At the r²SCAN level, Ir1 Si1 Th1 [I4₁md] shows a ρ_calc of 11.93 g/cc, an E_hull (compound itself excluded from the hull) of 11 meV atom⁻¹, a cohesive energy (E_coh) of 7.00 eV per atom and a density of states at the Fermi level of 0.76 per eV per atom.
According to r2SCAN+rVV10, Br6 Cr1 Ti1 [P3̄1c] has a largest atomic magnetic moment of 2.87 μ_B, a magnetization of 0.00 T and an energy change from FM to the most stable non-FM ordering of -6 meV per magnetic atom.
At the GGA-PBE level, Cu incorporated on the Fe sublattice in B2 Co3 Fe1 [Fmm2] (sublattice concentration 1/6) shows a substitution energy E_sub of 0.7 eV.
Measurements on Cl7 Cs3 Mg2 (I4/mmm) find a volume of 27.95 Å³/atom (diffraction). According to r2SCAN+rVV10, Cl7 Cs3 Mg2 [I4/mmm] has a volume per atom of 29 A^3/atom.
According to GGA-PBEsol, Al4 Ni3 Os1 [Im3̄m] has a ρ_calc of 8.029 g/cc, an average nearest-neighbor distance of 2.516 Å, a lattice constant a of 5.810 Å, an average distance from Os to its 8 nearest neighbors of 2.516 Å and an average distance from Ni to its 8 nearest neighbors of 2.516 Å.
According to PBEsol+DMFT at 600 K, Ba3 O9 Tc2 Ti1 [P4/mmm] (double counting: following, kelvin: 600) has a share of the density of states projected onto magnetic ions at the poorer gap edge in dynamical mean-field theory (0 if there is no gap or a wide band sets it) of 62 %.
According to HSE, Bi1 S3 Sb1 [R3m] has a computed E_g of 1.2 eV.
At the PET-OMAD-S (machine-learned potential) level, Al2 Ca1 Si2 [P3̄m1] shows a formation energy from the elements of -0.3 eV per atom.
At the GGA-PBE level, Pb1 S12 Se1 [Cm] shows a net spin moment of 0.0 μB per atom.
At the r²SCAN level, O6 Re2 W1 [Pbcn] shows a formation energy from the elements of -1.8 eV per atom.
According to HSE, LiAl2SbO6 [R3] has a volume per atom of 9 A^3/atom.
At the r2SCAN0 level, cubic perovskite sodium magnesium trifluoride shows a net spin moment of 0.0 μB per atom.
According to WC, In2 N3 Sc1 [P3̄m1] (lattice parameters set to In₂AlN₃ values) has a computed E_g of 1.6 eV.
At the GW (G0W0 from PBE) level, Al1 H1 Si1 Sr1 [P3m1] shows a computed minimum direct energy gap of 1.642 eV.
According to derived from r2SCAN and from Eliashberg theory (on PBEsol's linear response), NbOs3 [Pm-3m] has a thermodynamic critical magnetic field at 0 K of 144 mT.
According to rev-vdW-DF2, Cl2 H1 Lu1 [P6₃/mmc] has a ρ_calc of 5.55 g/cc and an E_hull (compound itself excluded from the hull) of -48 meV atom⁻¹.